Calculations on Mg₂HgZnS₄ (#121) with HSE yield a calculated smallest direct band-gap energy E_g,dir of 2.79 eV.
With HSE, we obtain for Be₃(PO₄)₂·2H₂O (#15) a calculated smallest direct band-gap energy E_g,dir of 7.91 eV and a calculated SOC-corrected band gap of 7.91 eV.
With HSE, we obtain for MgMnSb₂S₄Br₂ (#12) a calculated smallest direct band-gap energy E_g,dir of 2.40 eV and a calculated SOC-corrected band gap of 2.28 eV.
Calculations on triclinic KGdMo₂O₈ with HSE yield a calculated smallest direct band-gap energy E_g,dir of 4.92 eV.
With PBE0, we obtain for half-Heusler ZrNiSn (#216) a calculated smallest direct band-gap energy E_g,dir of 1.84 eV. In the lab, it shows a smallest direct gap of 1.0 eV (half-Heusler, single crystal, optical reflectivity with Kramers-Kronig analysis).
Calculations on K2Mg(CO3)2 (R-3m) with HSE yield a calculated smallest direct band-gap energy E_g,dir of 6.24 eV.
With HSE, we obtain for La₂ZrO₅ (#62) a calculated smallest direct band-gap energy E_g,dir of 5.21 eV.
With HSE, we obtain for PmZnSbO (#129) (remark: 4f levels left out) a calculated smallest direct band-gap energy E_g,dir of 0.90 eV, a calculated SOC-corrected band gap of 0.67 eV and a calculated lowest direct energy gap with spin–orbit effects of 0.69 eV.